Compound  Space group  observed  Theory  Volume per atom [A^3/atom]
Al2Mn8Si2V3W  P4/mmm, #123  -  DFT-r2SCAN  13.6
epsilon-TiH2  I4/mmm  volume 7.25 Å³/atom (diffraction)  DFT-PBE  7.2
LaPt6B2  P6/mmm  -  DFT-r2SCAN  16.9
CaMg2N2 (calcium magnesium nitride)  P-3m1, #164  -  DFT-r2SCAN  13.1
TiMoN  I41md  -  MACE-MPA-0 (machine-learned potential)  12.2
Cl4Hf3N2Ti  Pm, #6  -  r2SCAN+rVV10  16.8
HgLi4Sb2  R-3m, #166  -  r2SCAN+rVV10  20.4
Cs3Cu3Sb2  C2/m  -  HSEsol  35.9